First-principles data

When GaAlB3N5 (space group R3m) (at 5 GPa) is calculated with r2SCAN meta-GGA, the softest optical mode frequency at q = 0 (negative if unstable) is 131.2 1/cm, the lattice thermal conductivity at room temperature, averaged over x, y and z is 55.22 W m⁻¹ K⁻¹, the phonon thermal conductivity perpendicular to the c-axis at room temperature is 71.42 W m⁻¹ K⁻¹ and the average κ_L at room temperature (isotopically pure) is 58.55 W m⁻¹ K⁻¹.

When molybdenum dinitride (MoN₂) (space group P6₃/mmc) (pressure: 5 GPa) is calculated with r2SCAN meta-GGA, the softest optical mode frequency at q = 0 (negative if unstable) is 160.2 1/cm, the lattice thermal conductivity at room temperature, averaged over x, y and z is 131.3 W m⁻¹ K⁻¹, the phonon thermal conductivity perpendicular to the c-axis at room temperature is 125.3 W m⁻¹ K⁻¹, the c-axis lattice thermal conductivity at room temperature is 143.5 W m⁻¹ K⁻¹ and the average κ_L at room temperature (isotopically pure) is 189.0 W m⁻¹ K⁻¹.

When Y₃AuCu₂ intermetallic (space group P4/mmm) is calculated with HSE06 hybrid DFT, the softest optical mode frequency at q = 0 (negative if unstable) is 59.53 1/cm.

We ran HSE06 hybrid DFT on NiCu4 (space group I4/m) (+2.4% biaxial strain in the (001) plane) and found that its softest optical mode frequency at q = 0 (negative if unstable) is 148.2 1/cm.

We ran DFT (PBEsol) on ordered AgSn₀.₅Ge₀.₅Cl₃ (space group R3) and found that its softest optical mode frequency at q = 0 (negative if unstable) is 30.92 1/cm, its ε_∞ (isotropic average) is 4.543, its directionally averaged long-wavelength refractive index is 2.131 and its n_e − n_o is -0.055.

We ran DFT (PBEsol) on magnesium cadmium mercury sulfide (MgCd₃Hg₂S₆) (space group P3m1) (-0.8% axial strain in the [11-20] direction) and found that its softest optical mode frequency at q = 0 (negative if unstable) is 21.42 1/cm.

When C₄H₁₀Cl₂N₆O₄Zn (space group P2₁/c) (pressure: 4 GPa) is calculated with DFT (PBEsol), the softest optical mode frequency at q = 0 (negative if unstable) is 52.08 1/cm, the ε_∞ (isotropic average) is 3.148 and the directionally averaged long-wavelength refractive index is 1.774.

When Ce2N2Se (space group P-3m1) (-2% biaxial strain in the (0001) plane) is calculated with PET-OMat-S (machine-learned potential), the softest optical mode frequency at q = 0 (negative if unstable) is 114.2 1/cm.

When MgMo5Te8 (space group F-43m) is calculated with MACE-MPA-0 (machine-learned potential), the softest optical mode frequency at q = 0 (negative if unstable) is 32.73 1/cm.

We ran MACE-MPA-0 (machine-learned potential) on Pb3HfTi2O9 (space group P4mm) and found that its softest optical mode frequency at q = 0 (negative if unstable) is 13.89 1/cm.

When HfRhPdSn intermetallic (space group F-43m) (at the lattice parameters of HfRhNiSn) is calculated with DFT (PBEsol), the softest optical mode frequency at q = 0 (negative if unstable) is 97.85 1/cm.

We ran vdW-DF3-opt1 on tellurium (Te) (space group P3₁21) (+4.5% [0001]/[1-100] shear strain) (remark: doubtful: it relaxed to a cell whose proportions differ from the given one's by over 8%) and found that its softest optical mode frequency at q = 0 (negative if unstable) is 77.63 1/cm.

We ran SevenNet-0 (machine-learned potential) on LiGaSSe (space group I2₁2₁2₁) (-2% biaxial strain parallel to (010)) and found that its softest optical mode frequency at q = 0 (negative if unstable) is 81.75 1/cm.

When sodium manganese tin chloride (Na₂MnSnCl₆) (space group R3) (at the lattice parameters of Na₂MnSnBr₆) is calculated with DFT (PBEsol), the softest optical mode frequency at q = 0 (negative if unstable) is 37.75 1/cm.

We ran PET-MAD-S 1.6 (machine-learned potential) on CaMg5As4 (space group P-3m1) and found that its softest optical mode frequency at q = 0 (negative if unstable) is 61.84 1/cm, its lattice thermal conductivity at room temperature, averaged over x, y and z is 2.289 W m⁻¹ K⁻¹, its phonon thermal conductivity perpendicular to the c-axis at room temperature is 2.447 W m⁻¹ K⁻¹, its c-axis lattice thermal conductivity at room temperature is 1.975 W m⁻¹ K⁻¹ and its average κ_L at room temperature (isotopically pure) is 2.316 W m⁻¹ K⁻¹.

When Sc₅CO₅ (space group C2/m) is calculated with MACE-MPA-0 (machine-learned potential), the softest optical mode frequency at q = 0 (negative if unstable) is 130.6 1/cm.

When β-silicon nitride (pressure: 6 GPa) is calculated with r2SCAN meta-GGA, the softest optical mode frequency at q = 0 (negative if unstable) is 180.6 1/cm, the lattice thermal conductivity at room temperature, averaged over x, y and z is 184.2 W m⁻¹ K⁻¹, the phonon thermal conductivity perpendicular to the c-axis at room temperature is 122.5 W m⁻¹ K⁻¹, the c-axis lattice thermal conductivity at room temperature is 307.8 W m⁻¹ K⁻¹ and the average κ_L at room temperature (isotopically pure) is 193.4 W m⁻¹ K⁻¹. As measured, Si3N4 (P63/m) at ambient pressure has a thermal conductivity of 29 W/(m K) (ceramic, hot-pressed sintered body), a thermal conductivity of 69 W/(m K) (in the basal plane, 300 K) and a thermal conductivity of 180 W/(m K) (along c, 300 K).

We ran DFT (PBEsol) on uranium dibismuthide (UBi₂) (space group Pnma) and found that its softest optical mode frequency at q = 0 (negative if unstable) is 27.28 1/cm.

When La4PdO8 (space group Cmmm) is calculated with PET-OMAD-S (machine-learned potential), the softest optical mode frequency at q = 0 (negative if unstable) is -157.2 1/cm.

We ran PET-OMAD-S (machine-learned potential) on AgBGeO₄ (space group I-4) and found that its softest optical mode frequency at q = 0 (negative if unstable) is 100.3 1/cm, its lattice thermal conductivity at room temperature, averaged over x, y and z is 4.393 W m⁻¹ K⁻¹, its phonon thermal conductivity perpendicular to the c-axis at room temperature is 4.569 W m⁻¹ K⁻¹, its c-axis lattice thermal conductivity at room temperature is 4.043 W m⁻¹ K⁻¹ and its average κ_L at room temperature (isotopically pure) is 4.433 W m⁻¹ K⁻¹.

We ran HSE06 hybrid DFT on calcium gold bismuth antimonide (Ca₄Au₄BiSb₃) (space group P-43m) and found that its softest optical mode frequency at q = 0 (negative if unstable) is 51.27 1/cm.

When ordered Mg₀.₅Zn₀.₅PbAs₂ (space group I-4) (+2.4% strain along the [100] axis, no transverse cell relaxation) is calculated with r2SCAN meta-GGA, the softest optical mode frequency at q = 0 (negative if unstable) is 50.53 1/cm.

We ran r2SCAN meta-GGA on MgHfSiO₅ (space group C2/c) and found that its softest optical mode frequency at q = 0 (negative if unstable) is -170.9 1/cm, its ε_∞ (isotropic average) is 3.101 and its directionally averaged long-wavelength refractive index is 1.761.

When Sc₄As₃S (space group Cmmm) (at the lattice parameters of Sc₄As₃Se) is calculated with HSE06 hybrid DFT, the softest optical mode frequency at q = 0 (negative if unstable) is 111.4 1/cm.